Computed values

C12H10Cl3NO3S [P2_1/m] | r2SCAN+rVV10 | computed E_g^dir: 4.03 eV
Mg4N12P6Te [P6_3mc] | DFT-HSE06 | computed E_g^dir: 4.97 eV
Bi2NiRuO8 [Cmmm] | DFT-HSE06 | computed E_g^dir: 1.07 eV
AsCeP4 [P2_1/m] | DFT-HSE06 | computed E_g^dir: 1.41 eV
NaO2Sm [I4_1/amd] | DFT-HSE06 (remark: 4f levels left out) | computed E_g^dir: 5.28 eV | bandgap calculated with spin–orbit coupling (SOC): 5.19 eV
Mo4O15Y2 [P2_1/c] | DFT-r2SCAN | computed E_g^dir: 3.82 eV
As3BiGa4 [P-43m] | DFT-HSE06 | computed E_g^dir: 0.32 eV | bandgap calculated with spin–orbit coupling (SOC): 0.00 eV
HfLaO6Sb [P312] | DFT-HSE06 | computed E_g^dir: 5.25 eV | bandgap calculated with spin–orbit coupling (SOC): 5.19 eV | computed minimum vertical band gap in the presence of SOC: 5.22 eV
AlF5Fe [Immm] | r2SCAN+U | computed E_g^dir: 3.83 eV
Y2InNpO8 [Cmmm] | DFT-HSE06 | computed E_g^dir: 2.87 eV | bandgap calculated with spin–orbit coupling (SOC): 2.49 eV | computed minimum vertical band gap in the presence of SOC: 2.51 eV
GdPuO4 [I41/amd] | DFT-HSE06 | computed E_g^dir: 1.55 eV
F2MgMnO8P2V [P1] | DFT-HSE06 | computed E_g^dir: 2.18 eV
C8H16N2S4 [P21/c] | DFT-HSE06 | computed E_g^dir: 4.32 eV | bandgap calculated with spin–orbit coupling (SOC): 4.27 eV
CaMnO2 [Fd-3m] | r2SCAN+U | computed E_g^dir: 3.35 eV
RbTe4Y [P4/nbm] | DFT-HSE06 | computed E_g^dir: 1.57 eV | bandgap calculated with spin–orbit coupling (SOC): 0.64 eV | computed minimum vertical band gap in the presence of SOC: 1.52 eV
zavaritskite (BiFO) [P4/nmm] | DFT-HSE06 | computed E_g^dir: 4.27 eV | bandgap calculated with spin–orbit coupling (SOC): 3.33 eV | computed minimum vertical band gap in the presence of SOC: 3.78 eV [lab value: band gap 3.64 eV, band gap 3.93 eV (powder, diffuse reflectance)]
amarantite (Fe2O(SO4)2·7H2O) | DFT-HSE06 | computed E_g^dir: 3.92 eV
C2Na2 [I4_1/acd] | DFT-HSE06 | computed E_g^dir: 4.81 eV | bandgap calculated with spin–orbit coupling (SOC): 4.68 eV
C18H18O4S2 [C2] | DFT-HSE06 | computed E_g^dir: 3.57 eV | bandgap calculated with spin–orbit coupling (SOC): 3.41 eV
O4PtSn [P-42_1m] | DFT-HSE06 | computed E_g^dir: 2.45 eV
CuGeAsS [R3m] | DFT-HSE06 | computed E_g^dir: 0.34 eV | bandgap calculated with spin–orbit coupling (SOC): 0.34 eV | calculated density: 4.97 g/cc | ΔE vs. competing phases: -32 meV/atom
CoO7Sc3 [Amm2] | DFT-HSE06 | computed E_g^dir: 1.28 eV
Hg5I2 [C2/m] | DFT-HSE06 | computed E_g^dir: 1.05 eV | bandgap calculated with spin–orbit coupling (SOC): 0.49 eV | computed minimum vertical band gap in the presence of SOC: 0.90 eV
ordered KHg0.5Zn0.5Br3 [R3] | DFT-HSE06 | computed E_g^dir: 3.23 eV | bandgap calculated with spin–orbit coupling (SOC): 3.10 eV | computed minimum vertical band gap in the presence of SOC: 3.10 eV